crystal, space group, case, theory, result, observed
SrMnO2I, Cmcm, at 600 K, r²SCAN+U, lattice heat conductivity 2.1 W/(m K); κ_lat without phonon-isotope scattering 2.1 W/(m K); lattice thermal conductivity κL for 100 nm grains 1.9 W/(m K); lattice thermal diffusivity 1.1 mm²/s; CV 1.83 MJ/(m³ K); heat-capacity-weighted anharmonic linewidth (% of frequency) 4.6, -
YSiBO5, P3_1, temp. 600 K, r²SCAN, lattice thermal conductivity along the a axis 2.0 W/(m K); lattice thermal conductivity along the b axis 2.0 W/(m K); LTC along the c-axis 3.2 W/(m K), -
Sr2SiSe4, Ama2, temp. 300 K, r²SCAN+rVV10, lattice heat conductivity 0.67 W/(m K); κ_lat without phonon-isotope scattering 0.70 W/(m K); lattice thermal conductivity κL for 100 nm grains 0.59 W/(m K); lattice thermal diffusivity 0.49 mm²/s; CV 1.37 MJ/(m³ K); heat-capacity-weighted anharmonic linewidth (% of frequency) 3.5, -
LaAlO3, Cmcm, temp. 300 K, r²SCAN, lattice thermal conductivity along the a axis 3.2 W/(m K); lattice thermal conductivity along the b axis 3.6 W/(m K); LTC along the c-axis 4.8 W/(m K), "LaAlO3 (R-3c): thermal conductivity 11.5 W/(m K) (295 K, dc heated bar), thermal conductivity 9 W/(m K) (295 K)"
Ca2CuO3, Immm, temp. 600 K, r²SCAN, lattice heat conductivity 4.8 W/(m K); κ_lat without phonon-isotope scattering 4.9 W/(m K); lattice thermal conductivity κL for 100 nm grains 4.0 W/(m K); lattice thermal diffusivity 1.5 mm²/s; CV 3.17 MJ/(m³ K); heat-capacity-weighted anharmonic linewidth (% of frequency) 4.7, -
EuMoO4F, P2_1/c, temp. 300 K, r²SCAN, lattice heat conductivity 2.2 W/(m K); κ_lat without phonon-isotope scattering 2.2 W/(m K); lattice thermal conductivity κL for 100 nm grains 1.7 W/(m K); lattice thermal diffusivity 1.0 mm²/s; CV 2.21 MJ/(m³ K); heat-capacity-weighted anharmonic linewidth (% of frequency) 3.2, -
Cd2UO5, C2/c, temp. 300 K, r²SCAN, lattice thermal conductivity along the a axis 1.7 W/(m K); lattice thermal conductivity along the b axis 1.4 W/(m K); LTC along the c-axis 1.2 W/(m K), -
Ce2N2Se, P-3m1, temp. 600 K, r²SCAN, lattice thermal conductivity along the a axis 6.8 W/(m K); lattice thermal conductivity along the b axis 6.8 W/(m K); LTC along the c-axis 4.4 W/(m K), -
MgCdZn2S4, I-42m, at 300 K, r²SCAN, lattice heat conductivity 11 W/(m K); κ_lat without phonon-isotope scattering 11 W/(m K); lattice thermal conductivity κL for 100 nm grains 4.2 W/(m K); lattice thermal diffusivity 6.4 mm²/s; CV 1.72 MJ/(m³ K); heat-capacity-weighted anharmonic linewidth (% of frequency) 1.3, -
MgF2, Pa-3, temp. 600 K, r²SCAN, lattice heat conductivity 5.1 W/(m K); κ_lat without phonon-isotope scattering 5.1 W/(m K); lattice thermal conductivity κL for 100 nm grains 4.7 W/(m K); lattice thermal diffusivity 1.3 mm²/s; CV 3.91 MJ/(m³ K); heat-capacity-weighted anharmonic linewidth (% of frequency) 4.1, -
ordered Mg0.5Zn0.5MnO3, R3, temp. 300 K, r²SCAN+U, lattice heat conductivity 12 W/(m K); κ_lat without phonon-isotope scattering 12 W/(m K); lattice thermal conductivity κL for 100 nm grains 6.0 W/(m K); lattice thermal diffusivity 3.8 mm²/s; CV 3.08 MJ/(m³ K); heat-capacity-weighted anharmonic linewidth (% of frequency) 1.2, -
BaGa4O7, Pmn21, at 300 K, r²SCAN, lattice thermal conductivity along the a axis 1.2 W/(m K); lattice thermal conductivity along the b axis 1.4 W/(m K); LTC along the c-axis 1.6 W/(m K), -